Calculations on CrNi6Al [P4/mmm] with r2SCAN yield a net spin moment of 0.17 μB/atom.
Calculations on Mn2CoIn [Imm2] with r2SCAN yield a net spin moment of 0.00 μB/atom. Experimentally, Mn2CoIn (F-43m) has a saturation moment per atom of 0.475 μB (polycrystal, 5 K, SQUID).
Calculations on Co₂Pt [Pnma] with r2SCAN yield a net spin moment of 1.42 μB/atom.
Calculations on CuTiS₂ [C2/m] with r2SCAN+rVV10 yield a net spin moment of 0.00 μB/atom.
Calculations on Sr₂PO₃N [Pnma] with r2SCAN+rVV10 yield a net spin moment of 0.00 μB/atom.
With PBEsol, we obtain for Ti5Fe4Rh [P4/mmm] a net spin moment of 0.03 μB/atom.
Calculations on RuSi₃ [C2/c] with r2SCAN yield a net spin moment of 0.00 μB/atom.
With r2SCAN, we obtain for KLiMn₅Cu₂As₅ [P4/nmm] a net spin moment of 0.00 μB/atom.
With r2SCAN+U+rVV10, we obtain for SrMn₂F₆ [Pnma] a net spin moment of 0.00 μB/atom.
Calculations on ZrNi₁₅Zn₄ [P4/mmm] with r2SCAN yield a net spin moment of 0.29 μB/atom.
Calculations on Yb2CdS4 [Fd-3m] with AM05 yield a net spin moment of 0.16 μB/atom.
Calculations on CaNiAs₂O₇ [P2₁/c] with r2SCAN+U yield a net spin moment of 0.00 μB/atom.
With LDA, we obtain for Co3Ni3Cu [P63/m] a net spin moment of 0.96 μB/atom.
With r2SCAN+rVV10, we obtain for Tl₂MnGeSe₄ [I4̄2m] a net spin moment of 0.00 μB/atom.
Calculations on HfCoCu4 [F-43m] with PBEsol yield a net spin moment of 0.08 μB/atom.
Calculations on Sc₅Pt₂ [C2/c] with r2SCAN yield a net spin moment of 0.00 μB/atom.
With r2SCAN+rVV10, we obtain for Au₄Bi₂S [C2/m] a net spin moment of 0.00 μB/atom.
Calculations on Ag₃Sn₂Si₃P₆ [I4̄3m] with HSEsol yield a net spin moment of 0.00 μB/atom.
Calculations on Li₆MnFe₃(PO₄)₆ [P1] with r2SCAN+U yield a net spin moment of 0.03 μB/atom.
With r2SCANh, we obtain for MnIn7As8S32 [I-4] (remark: the magnetic order is undecided) a net spin moment of 0.08 μB/atom.
Calculations on CsCuMnCl₅ [C2/c] with r2SCAN+U+rVV10 yield a net spin moment of 0.50 μB/atom.
With r2SCAN, we obtain for YPa₄S₅ [I4/m] a net spin moment of 0.08 μB/atom.
Calculations on V₂MnFe [Fm3̄m] with r2SCAN yield a net spin moment of 0.25 μB/atom.
Calculations on L10 PtMn with rev-vdW-DF2 yield a net spin moment of 0.00 μB/atom.